Calculated properties

According to r²SCAN+U, Rb<sub>3</sub>CuPd<sub>2</sub>F<sub>9</sub> [C2/m, monoclinic] has a distance between the nearest copper and fluorine atoms of 1.94 Å, a distance between the nearest palladium and fluorine atoms of 2.13 Å and a distance between the nearest rubidium and fluorine atoms of 2.88 Å.

Experiment gives Mg2Si (Fm-3m) a bulk modulus of 55 GPa. At the PBE+D3 level, Mg2Si [Fm-3m] shows a bulk elastic modulus of 59 GPa.

At the Boltzmann equation in the hybrid HSE06 level, grattarolaite (Fe<sub>3</sub>O<sub>3</sub>(PO<sub>4</sub>)) (remark: without scattering by spins) shows a max/min LTC anisotropy at 300 K (DFT-HSE06 + BTE) of 1.00, a κ<sub>L</sub> along the lowest-κ direction at 300 K (HSE06, BTE) of 5.21 W/(m·K) and a Tr(κ<sub>ph</sub>)/3 at 300 K at the HSE06 level of 5.2 W/(m·K).

According to r²SCAN, SrPb2 [P-3m1] has a ΔE<sub>f</sub> of -0.53 eV/atom.

According to r²SCAN+rVV10, ZnInAsTe [R3m] has a bulk elastic modulus of 56 GPa.

According to r²SCAN, Mg2Ni3Sn3 [P63/mcm] has a Ni 3d orbital occupancy per atom of 9.0, an occupied Ni 3d band centre relative to E<sub>F</sub> of -1.96 eV, a Sn 5s orbital occupancy per atom of 1.6, an occupied Sn 5s band centre relative to E<sub>F</sub> of -7.69 eV, a Sn 5p orbital occupancy per atom of 3.1 and an occupied Sn 5p band centre relative to E<sub>F</sub> of -3.48 eV.

Measurements on unstrained ScCuO2 (3-layer polytype, R-3m) find an optical gap of 3.88 eV (powder, UV-vis absorption spectra). At the GGA-PBEsol level, delafossite ScCuO<sub>2</sub> [R-3m, rhombohedral] (+1.5% (11-20) biaxial strain, out-of-plane dimension fixed) shows a calculated E<sub>g</sub> (direct) of 2.186 eV.

According to r²SCAN with spin–orbit coupling, Sr<sub>2</sub>Mg<sub>2</sub>P<sub>3</sub> [C2/m, monoclinic] (remark: The undoped crystal's own electrons and holes change the coefficient by 10 μV/K or more up to 10¹⁹ per cm³ at 900 K, and the second set's often at heavier doping and lower temperature too. Those values hang on the gap, and on giving electrons and holes the same relaxation time. r2SCAN usually makes a gap too narrow. HSE06 gives these bands a gap of 1.10 eV) has a S<sub>undoped</sub>(600 K) with DOS scattering of -123 μV/K and a S<sub>undoped</sub>(900 K) with DOS scattering of -54 μV/K.

At the r²SCAN+rVV10 with HSE06 band edges level, Cr(110) on Sc2Si2O7(111) (thortveitite structure) (remark: the interface didn't stay intact) shows a barrier height Φ<sub>Bn</sub> of 1.83 eV.

According to PET-MAD-S 1.6 (machine-learned potential), Ge<sub>4</sub>SnS<sub>3</sub>Te<sub>2</sub> [R3m, rhombohedral] (remark: doubtful: it includes the strain energy of another functional's geometry) has a ΔE<sub>f</sub> of -0.14 eV/atom.

According to r²SCAN+rVV10, Ra2SrS3 [Immm] (remark: doubtful) has an average electron effective mass of 0.44 m_e.

At the r²SCAN level, MnNi<sub>3</sub>Al<sub>4</sub> [P4/mmm, tetragonal] shows an EFG V<sub>zz</sub> (Mn) of 3.65 ×10²¹ V/m², an EFG asymmetry parameter η at the Mn site of 0.00, an absolute value of the nuclear quadrupole coupling constant of manganese of 29.1 MHz and a highest ν<sub>NQR</sub>(Mn) of 8.74 MHz.